crystal; symmetry; case; method; remark; result; experiment
Cs3BaPb2F9; P-3m1, no. 164; -; DFT (r2SCAN); -; "energy above hull 40 meV/atom; cohesive energy 4.16 eV/atom; density 5.22 g/cm³; formation energy with spin-orbit coupling -2.935 eV/atom"; -
ScTaVO6; P42nm, no. 102; -; r²SCAN+U; -; mean electron mass 4.20 m_e; -
Sr2CuAsP; Pmmn, no. 59; -; r²SCAN+rVV10; -; "wavelength (dip in reflectance) 660 nm; reflectance (dip in reflectance) 21 %"; -
Ti2ZnBi; P4/mmm, no. 123; -; DFT (r2SCAN); -; net moment 0.0 μB/atom; -
NbI2Br2; Immm, no. 71; temperature: 900, carriers: holes, doping: 19; r²SCAN's bands with HSE06+D3's correction to the gap (with spin-orbit coupling); -; calculated band gap with spin-orbit coupling 1.60 eV; -
(001)-oriented RbCd4P3 surface; P4/mmm, no. 123; -; r²SCAN+rVV10; -; surface energy 0.3 J/m2; -
MgInVCl6; P312, no. 149; -; PBEsol+DMFT; -; "largest lasting moment of a d shell in the paramagnet 2.852 μB; largest instantaneous moment of a d shell 3.007 μB"; -
La5NiAg2; Pbam, no. 55; -; DFT (r2SCAN); -; "mean Bader charge (La) 0.99 e; mean Bader charge (Ni) -1.64 e; mean Bader charge (Ag) -1.65 e"; -
RbKGa3; I4/mmm, no. 139; -; DFT (r2SCAN); -; "energy above hull 6 meV/atom; cohesive energy 2.24 eV/atom; density 3.89 g/cm³"; -
Sr2NF; Fd-3m, no. 227; -; DFT (r2SCAN); without LO-TO splitting; top optical phonon 466 cm-1; -
B2 HoAu; -; -; DFT (r2SCAN); -; "elastic constant (C11) 147 GPa; elastic constant (C12) 77.6 GPa; elastic constant (C44) 37.1 GPa"; -
Rb3KNp2Se6; C2/m, no. 12; neptunium-237 Mössbauer spectra; r²SCAN+rVV10; -; isomer shift against NpAl2 (Np) 0.00 mm/s; -
Si3Sn; Pm-3m, no. 221; -; DFT (LDA); -; calculated band gap 0.0 eV; -
CrSn2V3(PO4)6; P1, no. 1; -; r²SCAN+U; -; "elastic constant (C24) -3.8 GPa; elastic constant (C25) -1.2 GPa; elastic constant (C26) 2.5 GPa; elastic constant (C34) -0.9 GPa; elastic constant (C35) 1.3 GPa; elastic constant (C36) 0.7 GPa"; -
insoluble anhydrite (CaSO4); -; electron carriers; HSE06 + spin-orbit coupling; -; "highest power factor over relaxation time (300 K) 3.0 ×10¹⁰ W/(m K² s); highest power factor over relaxation time (600 K) 8.3 ×10¹⁰ W/(m K² s); highest power factor over relaxation time (900 K) 16 ×10¹⁰ W/(m K² s)"; -
Mg2Cd2O3(OH)2; P-3m1, no. 164; -; r²SCAN+rVV10; -; energy of formation -1.9 eV/atom; -
Li2PbGeS4; I-42m, no. 121; -; DFT (r2SCAN); -; "electronic permittivity 6.70; refractive index 2.59; birefringence 0.012; reflectance below the gap 0.196; electronic polarisability 26.2 Å³ per formula unit; highest polar longitudinal frequency 440 cm-1"; -
CaIn2O4; Cmcm, no. 63; +0.5% biaxial strain parallel to (100); hybrid DFT (HSE06); -; lowest optical phonon at the zone centre (negative if imaginary) 52.55 cm⁻¹; -
TiCuAs2; P4/nmm, no. 129; -; DFT (r2SCAN); -; states at the Fermi level 0.47 per eV per atom; -
CrCo; Pm-3m, no. 221; at the lattice parameters of CrAl; PBEsol+DMFT; -; "largest lasting moment of a d shell in the paramagnet 3.840 μB; largest instantaneous moment of a d shell 4.029 μB"; -
Y4Ru3Pd; P4/mmm, no. 123; -; DFT (r2SCAN); metallic, and in good metals electrons carry most of the heat; "electronic thermal conductivity by Wiedemann Franz at 300 K 100 W/(m K); bulk over shear modulus 2.40; longitudinal sound speed 4.69 km/s; transverse sound speed 2.43 km/s; mean sound speed 2.72 km/s; Debye temperature 298 K; minimum lattice thermal conductivity 0.72 W/(m K)"; -
Nb2RuB2; P4/mnc; -; DFT (r2SCAN); metallic, and in good metals electrons carry most of the heat; "electronic thermal conductivity by Wiedemann Franz at 300 K 11 W/(m K); bulk over shear modulus 1.76; longitudinal sound speed 7.59 km/s; transverse sound speed 4.31 km/s; mean sound speed 4.79 km/s; Debye temperature 626 K; minimum lattice thermal conductivity 1.7 W/(m K)"; -
orthorhombic MnCoSi; -; -; DFT-PBEsol; -; phonon-limited resistivity at 300 K 56 μΩ cm; -
Y8RuAg2; C2/m, no. 12; -; DFT (r2SCAN); -; volume 27 Å³/atom; -
Sc5C2; P21/m, no. 11; -; DFT (r2SCAN); the magnetic order is undecided; "largest atomic moment 0.17 μB; magnetisation 0.00 T; size of the spin polarisation at Fermi level 0.00 %; lead of parallel spins over the best other order -1 meV per magnetic atom"; -
rock-salt NaCl; Fm-3m; electrons; HSE06 + spin-orbit coupling; -; "Seebeck coefficient at 600 K (doping 1e+18 per cm³) -465 μV/K; Seebeck coefficient at 600 K (doping 1e+19 per cm³) -271 μV/K; Seebeck coefficient at 600 K (doping 1e+20 per cm³) -104 μV/K"; -
Sc3PdGa3; C2/m, no. 12; -; DFT (r2SCAN); -; "unscreened plasma energy of free electrons 2.82 eV; least unscreened plasma energy over polarisations 1.82 eV; lowest plasmon 14.03 eV; plasmonic quality −ε1/ε2 at 633 nm 0.19; sunlight absorbed by an opaque piece 44 %; daylight through a 10 nm film 34 %"; -
(110)-oriented HfVO4 surface; I41md, no. 109; outermost layer O, subsurface O and HfV; r²SCAN+U; -; surface energy 1.0 J/m2; -
Ta6Mo2FeBe3; P-3m1, no. 164; -; DFT (r2SCAN); -; "shear modulus 58 GPa; Young's modulus 159 GPa"; -
Rb2CoF6; Fm-3m, no. 225; ε_[001] = -1.2%, uniaxial; MACE-MPA-0 (machine-learned potential); -; volume 18 Å³/atom; unstrained Rb2CoF6 (Fm-3m): volume 16.82 Å³/atom (diffraction)
YAuSnS3; Pnma; -; DFT (r2SCAN); -; "mean on site force constant (Y) 125 N/m; mean on site force constant (Au) 118 N/m; mean on site force constant (Sn) 71 N/m; mean on site force constant (S) 117 N/m"; -
Zr2Pd2Cu2InGa; P-4m2; -; DFT (r2SCAN); -; calculated band gap 0.0 eV; -